DFT-PBE run on Fe2PrSiC in Cmcm, no. 63 finished: compression modulus = 145 GPa
r2SCAN+U run on NiCuF5 in P-1, no. 2 finished: volumetric mass density = 4.74 g/cm^3, decomposition energy ΔE_d (compound minus competing phases) = 23 meV/atom
DFT-HSE06 run on ZrSr3As2S2 in R-3m, no. 166 finished: theoretical minimum direct band gap = 1.06 eV, volumetric mass density = 4.52 g/cm^3, decomposition energy ΔE_d (compound minus competing phases) = 19 meV/atom
DFT-r2SCAN run on Li3BaZn in R-3m finished: volumetric mass density = 2.74 g/cm^3, cohesive energy = 1.68 eV per atom
DFT-r2SCAN run on SnCuAc in P6_3/mmc, no. 194 finished: formation energy = -0.63 eV per atom
DFT-PBEsol run on LiMgAs in F-43m finished: average volume per atom = 19.5 Å³ per atom
DFT-r2SCAN run on MgTe2O5 in Pbcn, no. 60 finished: magnetic moment = 0.00 μ_B/atom
DFT-r2SCAN run on BeH2 in I-42d, no. 122 finished: average volume per atom = 8.1 Å³ per atom; vs measured: BeH2 (Ibam): volume = 8.09 Å³/atom (diffraction)